Computed values

## hexagonal InGaO3(11-20)/cubic RuSe2(100) interface
r²SCAN+rVV10 with HSE06 band edges results
valence offset (film less substrate): -1.27 eV
conduction offset (film less substrate): 0.80 eV

## AgNiF3 [R-3c]
r²SCAN+U results
distance to the next valence band of its spin: 0.00 eV

## Ca6Sb3As [P21/c]
r²SCAN+rVV10 results
elastic constant (C44): 14.7 GPa
elastic constant (C55): 8.9 GPa
elastic constant (C66): 18.7 GPa
elastic constant (C15): -1.5 GPa
elastic constant (C25): -4.0 GPa
elastic constant (C35): 0.5 GPa

## marcasite CrSb2
rVV10 results
formation energy: 0.13 eV/atom

## Ga0.9375Al0.0625N/Ga0.5Al0.5N heterostructure (substrate: ZnO(0001))
HSE06 + spin-orbit coupling results
remark: this method failed a lab check: barrier for holes
hole barrier from the first layer into the second: 0.237 eV

## interface between GdB6 and InGaP2(001)
r2SCAN results
interface energy: 0.46 J/m²

## Zr2Pd2AlSb [I-42d]
r²SCAN + spin-orbit coupling results
remark: The undoped crystal's own electrons and holes change the coefficient by 10 μV/K or more up to 10¹⁹ per cm³ at 600 K and up to 10²⁰ at 900 K, and the second set's often at heavier doping and lower temperature too. Those values, of which some even have their sign reversed, hang on the gap, and on giving electrons and holes the same relaxation time. HSE06 gives these bands a gap of 0.79 eV
undoped conductivity over relaxation time (a, 600 K): 0.027 ×10¹⁸ per Ω m s
undoped conductivity over relaxation time (a, 900 K): 0.42 ×10¹⁸ per Ω m s
undoped conductivity over relaxation time (c, 600 K): 0.020 ×10¹⁸ per Ω m s
undoped conductivity over relaxation time (c, 900 K): 0.32 ×10¹⁸ per Ω m s

## C7H7NO6Sr [P-1], self-trapped electron
r²SCAN+rVV10 results
remark: the carrier may be free
trapping energy: 0.44 eV
level below conduction band: 1.04 eV
distortion energy: 0.60 eV

## SrPtO3 [Imma], -1% biaxial strain in the (100) plane
MACE-MPA-0 (machine-learned potential) results
energy relative to the unstrained cell: 2.086 meV/atom
mean in-plane stress, positive in tension: -2.543 GPa

## B2 CsBr
r²SCAN+rVV10 results
remark: without LO-TO splitting
highest zone-center phonon: 78 cm-1
measured: highest zone-centre phonon 76.39 cm⁻¹ (measured phonon dispersion)

## Ba2Pt4Ga3Si [P-4m2]
r2SCAN results
colour CIELAB (L*): 82
colour CIELAB (a*): -3
colour CIELAB (b*): 16
colour CIELAB (C*): 16

## amorphous IZO (Zn:In = 66:34)
r2SCAN results
remark: a learned potential made the glass
static dielectric constant: 13.5

## KB3C3N2 [P-6m2]
r2SCAN results
density: 1.56 g/cm³
cohesive energy: 6.38 eV/atom
states at Fermi level: 0.147 per eV per atom

## Pt3Ni3Cd2 [Pmmm]
r2SCAN results
bulk modulus: 181 GPa

## ThPtSn [F-43m]
r2SCAN results
remark: signs depend on the cell's orientation
Pockels coefficient (r41): 1.37 pm/V

## tetragonal scheelite BiVO4
DD-RSH-CAM with spin-orbit coupling results
theoretical excess of the least direct gap over the band gap by DD-RSH-CAM: 0.09 eV